{"formula": "sodium indate (NaInO2)", "sg": "R-3m", "xc": "GLLB-SC", "conduction-band effective mass [m_0]": 0.38}
{"formula": "YFe2Al2", "sg": "I4/mmm", "xc": "r2SCAN", "ρ [g/cm3]": 4.91, "atomisation energy per atom [eV per atom]": 4.25, "N(EF) [per eV per atom]": 0.57}
{"formula": "cinnabar mercury telluride", "sg": "P3_121", "xc": "G0W0@r2SCAN (with r2SCAN's spin-orbit coupling added)", "theoretical spin-orbit-corrected G0W0 minimum direct gap [eV]": 1.01, "lowest direct bandgap relative to the fundamental bandgap (one-shot GW with spin-orbit interaction) [eV]": 0.07}
{"formula": "hexagonal cadmium sulphide", "case": "(0001) in-plane biaxial strain of +1%", "xc": "PET-OMat-S (machine-learned potential)", "atomic volume [Å³ per atom]": 26.5, "expt.": "unstrained CdS (P63mc): volume 25.12 Å³/atom (diffraction)"}
{"formula": "rock salt calcium sulfide", "xc": "MACE-MPA-0+D3(BJ) (machine-learned potential)", "atomic volume [Å³ per atom]": 22.5, "expt.": "volume 23.03 Å³/atom (diffraction)"}
{"formula": "Cs2CdGeTe4", "sg": "I-42m", "xc": "r2SCAN+rVV10", "formation enthalpy [eV per atom]": -0.76}
{"formula": "mercury sulfide (HgS)", "sg": "P6_3/mmc", "xc": "revPBE", "remark": "doubtful: it includes the strain energy of another functional's geometry", "energy difference ΔE with respect to the zincblende phase [meV atom⁻¹]": 289.2}
{"formula": "Ca3NSb", "sg": "Pm-3m", "case": "uniaxial [001] strain of +0.8%", "xc": "HSE06", "theoretical minimum direct band gap [eV]": 1.088}
{"formula": "Cu3Au-type MnPd3", "xc": "r2SCAN", "formation enthalpy [eV per atom]": -0.36}
{"formula": "Co2Fe2O7", "sg": "C2", "xc": "r2SCAN+U", "ρ [g/cm3]": 3.89}
{"formula": "YAu2Ga2", "sg": "I4/mmm", "xc": "r2SCAN", "ρ [g/cm3]": 10.56, "atomisation energy per atom [eV per atom]": 3.97, "N(EF) [per eV per atom]": 0.41}
{"formula": "Ba2Sb", "sg": "I4/mmm", "case": "(110) facet", "xc": "r2SCAN+rVV10", "specific surface energy [J m-2]": 0.44}
{"formula": "α-quartz SiO2", "sg": "P3121", "case": "-0.5% biaxial strain in the (0001) plane", "xc": "PBE", "theoretical minimum direct band gap [eV]": 6.019, "expt.": "unstrained SiO2 (P42/mnm): optical gap 8.75 eV (single crystal, 290 K, optical absorption threshold)"}
{"formula": "silicon disulfide (SiS2)", "sg": "P2_1/c", "case": "two-dimensional crystal, 3 layers thick", "xc": "r2SCAN+rVV10", "cleavage energy [J m-2]": 0.23}
{"formula": "TiTaP", "sg": "Pnma", "xc": "PBE", "ρ [g/cm3]": 9.25, "E_hull (compound itself excluded from the hull) [meV atom⁻¹]": 5, "atomisation energy per atom [eV per atom]": 6.56, "N(EF) [per eV per atom]": 0.53}
{"formula": "PrPdSn", "sg": "P-62m", "xc": "PBE", "formation enthalpy [eV per atom]": -0.89}
{"formula": "ZrSnS3", "sg": "Pnma", "xc": "HSE06", "theoretical minimum direct band gap [eV]": 1.52, "expt.": "band gap 1.21 eV (powder, optical measurement)"}
{"formula": "Hf3Ru2Pt7", "sg": "P4/mmm", "xc": "r2SCAN", "formation enthalpy [eV per atom]": -0.97}
{"formula": "BaO", "sg": "F-43m", "xc": "DD-r2SCANH with spin-orbit coupling", "DD-r²SCANH direct–fundamental gap difference Eg,dir − Eg [eV]": 1.36}
{"formula": "NiOsSe4", "sg": "P2_1/c", "xc": "r2SCAN", "largest site-resolved magnetic moment [μ_B]": 1.16, "net magnetization [T]": 0.00, "magnitude of the spin polarization at the Fermi level [%]": 0.0, "energy gain of the FM state over the most stable alternative spin configuration [meV per magnetic atom]": -79}
{"formula": "Na5FeO3", "sg": "Ama2", "xc": "r2SCAN", "theoretical bandgap energy [eV]": 2.15}
{"formula": "antifluorite lithium sulfide", "sg": "Fm-3m", "xc": "PET-OMat-S (machine-learned potential)", "atomic volume [Å³ per atom]": 15.4, "expt.": "volume 15.62 Å³/atom (diffraction)"}
{"formula": "AgV3S6", "sg": "P31m", "case": "double counting: fixed, kelvin: 600", "xc": "PBEsol+DMFT at 600 K with a fixed double counting, paramagnetic", "Eg (DMFT, paramagnetic) [eV]": 0.0, "DMFT mass enhancement 1/Z": 1.7, "Sommerfeld constant per formula unit calculated within DMFT [mJ/(mol K²)]": 50.5, "maximum persistent local magnetic moment along one axis in the paramagnetic state (DMFT) [μ_B]": 0.6, "largest instantaneous local magnetic moment along one axis from DMFT [μ_B]": 1.88}
{"formula": "Rb3Hg4Ge3F19", "sg": "C2/m", "xc": "HSE06", "atomic volume [Å³ per atom]": 20.3}